1. K₃Ta(O₂)₄ (potassium tetraperoxotantalate) in I4̄2m: DFT (r2SCAN) V/N 15.0 A^3/atom
2. BaAgP in P63/mmc: BEEF-vdW V/N 26.9 A^3/atom [measured: volume 25.76 Å³/atom (diffraction)]
3. SrRh2BP in I4mm: r2SCAN+rVV10 V/N 16.8 A^3/atom
4. LuRb₃Ge₃O₉ in Pna2₁: DFT (r2SCAN) V/N 18.4 A^3/atom
5. PbLi₂GeS₄ in I4̄2m: r2SCAN+rVV10 V/N 20.6 A^3/atom
6. Zr3CON in Imm2: DFT (r2SCAN) V/N 12.4 A^3/atom
7. Y₂C₆Te₃ in P3̄m1: r2SCAN+rVV10 V/N 20.8 A^3/atom
8. antifluorite rubidium selenide in Fm3̄m: DFT-PBEsol V/N 42.0 A^3/atom [measured: volume 42.97 Å³/atom (diffraction)]